Computed values

crystal	space group	system	theory	remark	result	experiment
Al3GaN4	Amm2	-	DFT (LDA)	-	ΔH_f -1.42 eV/atom	-
scheelite zirconium germanate	-	calculated at 600 K	DFT (r2SCAN)	-	lattice thermal conductivity along the a axis 7.5 W/mK; lattice thermal conductivity along the b axis 7.5 W/mK; κ_lat (c axis) 5.0 W/mK	-
C5H6OS	P212121	-	r2SCAN+rVV10 shifted to the HSE06 gap	-	long-wavelength refractive index 1.76; high-frequency dielectric constant ε_∞ 3.11; n at 589 nm 1.80; birefringence Δn at long wavelengths 0.156; birefringence at a wavelength of 589 nm 0.172; reciprocal dispersive power 26	-
Co(SO4)2	C2/m	-	r2SCAN+U+rVV10	-	energy above the convex hull 150 meV per atom; crystal density 3.12 g/cm3	-
Ni3Bi2	Ibam	-	DFT (r2SCAN)	-	wavelength of the dip in R(λ) 410 nm; reflectance at the dip 41 %	-
InTe (100)/ScTaO4 (010) junction	-	-	r2SCAN+rVV10	-	shortest interatomic distance across the interface 2.29 Å; interface dipole barrier 0.16 eV	-
La4Al3Ga	C2/m	-	hybrid DFT (HSE06)	-	DOS within ~0.2 eV of E_F 0.396 states/eV per atom; Hill-averaged shear modulus G_H 36.28 GPa; modulus of elasticity (Hill average) 89.26 GPa; VRH Poisson's ratio 0.230; polycrystalline longitudinal sound velocity 4.319 km/s; transverse sound velocity v_t of the polycrystalline aggregate 2.557 km/s	-
Cu3NbSe2S2	Cmm2	S-on-Se antisite (SSe), defect formation energy minimized over growth conditions	r2SCAN with HSE06 band edges	-	midgap formation energy -0.01 eV	-
Sc3CP(110) slab	Cmcm	13.3-Å-thick slab	DFT (r2SCAN)	-	WF 3.43 eV	-
TiRu (111)/AlGa3N4 (010) [wurtzite (11-20)] interface	-	-	r2SCAN+rVV10 with HSE06 band edges	this method failed a lab check: a barrier's change between two metals on one substrate	n-type SBH 1.40 eV; p-type SBH 2.33 eV	-
Mg2NiGa3(010) slab	Cmcm	12.7-Å-thick slab	DFT (PBEsol)	-	γ_surf 1.21 J/m2	-
Ni8As	I4/mmm	-	r2SCAN+SOC	-	MAE per unit volume -0.81 MJ/m³; E_MCA -0.062 meV per magnetic atom; total spin magnetisation (μ₀M_spin) 0.49 T	-
Zn2TeS	Cm	holes	HSE06+SOC	-	peak τ-scaled power factor σS²/τ at room temperature 13 ×10¹⁰ W/(m K² s); peak τ-scaled power factor σS²/τ at 600 K 27 ×10¹⁰ W/(m K² s); peak τ-scaled power factor σS²/τ at 900 K 37 ×10¹⁰ W/(m K² s)	-
Nb7B6C3	Cmmm	-	DFT (r2SCAN)	-	axial thermal expansivity (1/a)(da/dT) at room temperature 4.3 ppm/K; coefficient of linear thermal expansion (CLTE) parallel to b at room temperature 5.6 ppm/K; c-axis CTE at room temperature 7.2 ppm/K	-
stishovite (silica)	P42/mnm	[100] axis strained uniaxially by -1%	DFT (PBEsol)	-	lowest zone-centre optic mode frequency (negative when imaginary) 217.0 cm⁻¹; average lattice thermal conductivity at room temperature 85.44 W/mK; κ_L perpendicular to c at room temperature 67.48 W/mK; κ_ph ∥ c at room temperature 121.4 W/mK; average lattice thermal conductivity of the isotopically pure crystal at room temperature 87.38 W/mK	unstrained SiO2 (P42/mnm): thermal conductivity = 80 W/(m K) (single crystal, 295 K, time-domain thermoreflectance)
ZrTiSn	P4/nmm	-	DFT (r2SCAN)	-	mean atoms-in-molecules (AIM) charge on Zr 1.23 e; mean atoms-in-molecules (AIM) charge on Ti 0.75 e; mean atoms-in-molecules (AIM) charge on Sn -1.97 e	-